DFT results

silver chromium diselenide (AgCrSe<sub>2</sub>) (space group P6<sub>3</sub>/mmc, no. 194) | r²SCAN | shear modulus 15.8 GPa | modulus of elasticity 43.8 GPa | Poisson's coefficient ν 0.38 | ρ<sub>calc</sub> 5.78 g cm⁻³ | K 56.8 GPa | universal anisotropy index A^U 17; vs expt.: AgCrSe2 (R3m): bulk modulus = 57.8 GPa (roughly, at room temperature, from ultrasonic speeds of sound)
FeWN<sub>2</sub> (space group P6<sub>3</sub>/mmc, no. 194) | r²SCAN | shear modulus 104 GPa | modulus of elasticity 279 GPa
Y<sub>5</sub>Sb<sub>3</sub>O<sub>14</sub> (space group Pm, no. 6) | r²SCAN | shear modulus 81 GPa | modulus of elasticity 203 GPa
Bi<sub>3</sub>O<sub>2</sub>SeSCl (space group P4/nmm, no. 129) | r2SCAN+rVV10 | shear modulus 27 GPa | modulus of elasticity 72 GPa